Calculated properties

We ran MACE-MPA-0 (machine-learned potential) on tetragonal silver indium iron telluride (AgInFe2Te4) (space group I-42m, no. 121) (under biaxial strain of -0.75% in the (001) plane) (remark: doubtful: the cell may not be fully relaxed) and found that its E(ε) − E(0) is 0.477 meV atom⁻¹. We ran r2SCAN on rhombohedral zinc beryllium sulfide (ZnBeS2) (space group R3m, no. 160) and found that its mass density is 3.39 g/cm3, its ΔE vs. competing phases is 51 meV atom⁻¹ and its E_coh is 3.85 eV per atom. In the lab, AgInO2 (3-layer polytype, R-3m) at ambient pressure shows a smallest direct gap of 3.0 eV (powder, diffuse reflectance). We ran PBEsol on 3R-AgInO2 (pressure: 4 GPa) and found that its calculated minimum direct band gap is 1.112 eV. When tetragonal indium aluminum nitride (In2AlN3) (space group I-4m2, no. 119) is calculated with HSE06@PBE, the calculated minimum direct band gap is 1.516 eV. Experiment gives GaP (P63mc) a band gap of 2.19 eV (nanostructure, film, 10 K, photoluminescence excitation). We ran HSE06 on 2H-GaP and found that its calculated band gap is 2.1 eV. When tetragonal Hf-Cu-Al compound HfCuAl2 (space group P4/mmm, no. 123) is calculated with r2SCAN, the E_form is -0.4 eV per atom. When rhombohedral lithium magnesium silicide (Li2Mg3Si2) (space group R3m, no. 160) is calculated with r2SCAN, the volume is 18 Å^3/atom. When tetragonal Rb2ZrBr2Cl4 (space group I4/m, no. 87) is calculated with r²SCAN+rVV10, the static dielectric constant κ is 6. We ran HSE06@PBE on antifluorite Na2Te (under uniaxial strain of +1.6% in the [110] direction, other dimensions fixed) and found that its calculated minimum direct band gap is 2.773 eV. We ran PBEsol on orthorhombic Nb-Ir compound NbIr (space group Pmma, no. 51) (lattice fixed to that of WIr) (remark: doubtful) and found that its mean Fermi velocity ⟨v_F⟩ is 4.485 10⁵ m/s. We ran r²SCAN+rVV10 on zircon-type NbBO4 and found that its magnetization M is 0.0 μB per atom. When Na4Mg2SeS3 (space group Fmm2) (+1.5% uniaxial strain along [010]) is calculated with LDA, the calculated band gap is 2.4 eV. We ran r2SCAN on orthorhombic tantalum iron silicide (TaFeSi) (space group Pnma, no. 62) and found that its energy of the lowest non-altermagnetic order relative to the lowest altermagnetic order is 30.6 meV per magnetic atom, its average AM spin splitting is 0.081 eV, its max. AM spin splitting is 0.43 eV and its transport spin polarization for the optimal current direction is 4 %. When orthorhombic tantalum vanadium nitride (TaVN2) (space group Pmm2, no. 25) (lattice fixed to that of TaNbN2) is calculated with PBE+rVV10L, the DOS near E_F (about ±0.2 eV) is 0.096 states/eV per atom. We ran PBEsol on tetragonal ordered Ge0.75Si0.25 (space group P-4m2, no. 115) and found that its C33 is 126.5 GPa, its C44 is 65.25 GPa, its Poisson's ratio ν_H in the Hill approximation is 0.211, its H_V (empirical estimate) is 8.050 GPa, its isotropic aggregate V_P is 5.597 km s⁻¹ and its S-wave velocity of the polycrystalline material is 3.388 km s⁻¹. We ran PBE on rhombohedral ScBO3 (space group R32, no. 155) and found that its magnetization M is 0.0 μB per atom.